First-principles data

r2SCAN+SOC gives the potassium thorium tin sulfide K2ThSnS4 (P2/m, no. 10) a valence spin splitting of 0.00 meV, a valence spin splitting coefficient α of 0.00 eV Å, a conduction spin splitting of 0.00 meV and a conduction spin splitting coefficient α of 0.00 eV Å.
r2SCAN+rVV10 gives the IrO2(110)–1L-WS2 interface a unrelaxed work of separation of 0.577 J/m², a spacing of 2.15 Å, a work function of the contact of 6.01 eV and a change of vacuum level on adding the sheet of -0.663 eV.
r²SCAN predicts that VWPt6 intermetallic (P-6m2, no. 187) has a formation energy of -0.38 eV per atom.
r²SCAN predicts that 121Sb Mössbauer spectroscopy of BaCo2SbF8 (P-1, no. 2) has an isomer shift against InSb (Sb) of -12.60 mm/s, a quadrupole coupling (Sb) of 2.88 mm/s, a field gradient Vzz (Sb) of -6.57 ×10²¹ V/m² and a field gradient's asymmetry (Sb) of 0.48.
r2SCAN+rVV10 with HSE06 band edges gives the c-BN(110)/InTaO4(110) heterointerface a valence offset (film less substrate) of 1.06 eV and a conduction offset (film less substrate) of 1.50 eV.
DFT-LDA predicts that TaMnIrAl intermetallic (F-43m, no. 216) (+1.5% uniaxial strain along [111], other dimensions held) (remark: without LO-TO splitting) has a highest zone-center phonon frequency of 315 cm⁻¹.
r²SCAN predicts that La8Ir4In (C2/m) has a states at Fermi level with spin-orbit coupling of 0.82 per eV per atom.
HSE06+SOC predicts that hole transport in ordered CdSnAs1.5P0.5 (C2, no. 5) has a Seebeck coefficient at 600 K (doping 1e+18 per cm³) of 527 μV/K, a Seebeck coefficient at 600 K (doping 1e+19 per cm³) of 347 μV/K, a Seebeck coefficient at 600 K (doping 1e+20 per cm³) of 184 μV/K and a Seebeck coefficient at 600 K (doping 1e+21 per cm³) of 77 μV/K.
r²SCAN gives Ac4Mg3Cd (P4/mmm) an absorption of a small sphere in water (400 to 700 nm) of 16 μm²/μm³ and an absorption of a small sphere in water (700 to 1350 nm) of 4.2 μm²/μm³.
r²SCAN predicts that Ta2Ni3Ga intermetallic (P6_3/mmc, no. 194) has an interband ε2 (3 eV) of 14 and an interband ε2 (5 eV) of 8.5.
r²SCAN predicts that Mg4Ga2Al5 intermetallic (P2/m, no. 10) has a mean Bader basin volume (Mg) of 6.5 Å³, a mean Bader basin volume (Ga) of 26.3 Å³ and a mean Bader basin volume (Al) of 24.6 Å³.
r²SCAN predicts that the magnesium niobium nitride MgNb2N4 (Cm, no. 8) has a net magnetic moment of 0.00 μB per atom.
r²SCAN predicts that crystalline W3MoC4 on a-Al2O3 (remark: a learned potential made the glass; this method failed its lab check) has an effective work function of 4.193 eV.
r²SCAN gives ScMgPt2Ga4 intermetallic (Amm2, no. 38) a shear modulus of 45.0 GPa, a Young's modulus of 120 GPa, a Poisson ratio of 0.33, a density of 9.05 g/cm³, a hydrostatic bulk modulus of 116 GPa and a universal anisotropy index of 1.1.
r2SCAN+rVV10 gives a-Hf0.58La0.23Si0.14Al0.05O0.744N0.744 (remark: a learned potential made the glass) a harmonic heat capacity (100 K) of 0.126 J/(g K), a harmonic heat capacity (150 K) of 0.181 J/(g K), a harmonic heat capacity (200 K) of 0.224 J/(g K), a harmonic heat capacity (250 K) of 0.258 J/(g K), a harmonic heat capacity (300 K) of 0.283 J/(g K) and a harmonic heat capacity (400 K) of 0.316 J/(g K).
r²SCAN gives TlBa2(OH)7 (C2/c, no. 15) a vibrational free energy (50 K) of 152 meV/atom, a vibrational free energy (100 K) of 150 meV/atom, a vibrational free energy (200 K) of 139 meV/atom, a vibrational free energy (298 K) of 121 meV/atom, a vibrational free energy (600 K) of 38 meV/atom and a vibrational free energy (1000 K) of -120 meV/atom.
r2SCAN and r2SCAN+rVV10 gives TlErP2Se6 (P2_1, no. 4) a highest polar longitudinal frequency of 509 cm-1.
r2SCAN+rVV10 predicts that Sn6SbAs2Te3 (C2/m, no. 12) has a plasma frequency of 5.35 eV, a rms Fermi velocity of 7.58 ×10⁵ m/s, a resistivity times mean free path of 14.4 ×10⁻¹⁶ Ω m², a lowest plasma frequency of 4.93 eV, a highest plasma frequency of 5.63 eV and a resistivity times mean free path along best axis of 13.3 ×10⁻¹⁶ Ω m².
r²SCAN predicts that LaScAl4 intermetallic (R-3m, no. 166) has an electrons per atom (filled shells, La 5d) of 2.6, a band centre from the Fermi level (filled shells, La 5d) of -2.08 eV, an electrons per atom (filled shells, La 4f) of 0.2, a band centre from the Fermi level (filled shells, La 4f) of -1.38 eV, an electrons per atom (filled shells, Sc 3d) of 1.8 and a band centre from the Fermi level (filled shells, Sc 3d) of -1.38 eV.
r2SCAN+U predicts that the manganese vanadium oxide Mn3VO8 (Cmc2_1, no. 36) has a vibrational free energy (50 K) of 80 meV/atom, a vibrational free energy (100 K) of 79 meV/atom, a vibrational free energy (200 K) of 74 meV/atom, a vibrational free energy (298 K) of 63 meV/atom, a vibrational free energy (600 K) of -3 meV/atom and a vibrational free energy (1000 K) of -146 meV/atom.
r2SCAN+rVV10 predicts that Ba3Se2S (P-3m1) has an isochoric specific heat at 298 K of 0.242 J/(g K).
r²SCAN gives B-type AlP3O9 (P2_1/c, no. 14) a shear modulus of 48.1 GPa, a Young's modulus of 115 GPa, a Poisson ratio of 0.19, a density of 2.39 g/cm³, a hydrostatic bulk modulus of 61.3 GPa and a universal anisotropy index of 0.27. Measurements on AlP3O9 (tetragonal) find a density of 2.78 g/cm³.
SevenNet-l3i5+D3(BJ) (machine-learned potential) gives the lithium ruthenium fluoride LiRuF6 (P312, no. 149) (+2.4% biaxial strain in the (0001) plane) a lowest optical phonon at the zone centre (negative if imaginary) of 108.2 cm⁻¹.
r²SCAN gives Ti5Si2P (I4/mcm, no. 140) a reflectance (450 nm) of 46 %, a reflectance (550 nm) of 50 %, a reflectance (633 nm) of 48 % and a reflectance (650 nm) of 48 %.
r²SCAN gives Pd6Cu5Al intermetallic (Cmmm, no. 65) a unscreened plasma energy of free electrons of 5.46 eV, a least unscreened plasma energy over polarisations of 5.33 eV, a plasmonic quality −ε1/ε2 at 633 nm of 0.52, a sunlight absorbed by an opaque piece of 36 %, a daylight through a 10 nm film of 27 % and a width of hyperbolic range of 0.00 eV.
r²SCAN predicts that SmRhBi (Pnma) has a resistivity at 300 K of 66.4 μΩ cm.
r2SCAN+rVV10 predicts that h-BN (P6_3/mmc, no. 194) has an elastic constant (C11) of 928 GPa, an elastic constant (C12) of 203 GPa, an elastic constant (C13) of 0.8 GPa, an elastic constant (C33) of 37.3 GPa and an elastic constant (C44) of 6.0 GPa. As measured, BN (P63/mmc) has a C11 of 819 GPa (hexagonal layered, Brillouin scattering), a C12 of 150 GPa (hexagonal, pyrolytic), a C33 of 32.4 GPa (hexagonal) and a C44 of 7.7 GPa (hexagonal layered, inelastic x-ray scattering).
r²SCAN gives ScMo2O7F (P2/c, no. 13) (remark: without LO-TO splitting) a highest zone-center phonon frequency of 938 cm⁻¹.
HSE gives antisite silicon on the nitrogen site (SiN) in a-Si42.86N57.14 (remark: this method missed its lab check in oxides; a learned potential made the glass) a standard deviation over sites of the vertical level above valence band (charge +2 to +1) of 1.00 eV, a standard deviation over sites of the vertical level above valence band (charge 0 to +1) of 0.43 eV, a standard deviation over sites of the vertical level above valence band (charge 0 to -1) of 0.46 eV and a standard deviation over sites of the vertical level above valence band (charge -1 to 0) of 0.57 eV.
r²SCAN gives amorphous Fe65Zr15B11C9 alloy (remark: a learned potential made the glass) a density of 7.118 g/cm³ and a formation energy of 0.001 eV/atom.
rMS-RPBEl predicts that HfSi5C6 (R3, no. 146) (+3% biaxial strain in the (0001) plane) has an energy relative to the unstrained cell of 29.34 meV/atom and a mean in-plane stress, positive in tension of 13.39 GPa.
optPBE-vdW gives LaYAuZn intermetallic (F-43m, no. 216) a density of states within about 0.4 eV of the Fermi level of 0.968 states/eV per atom.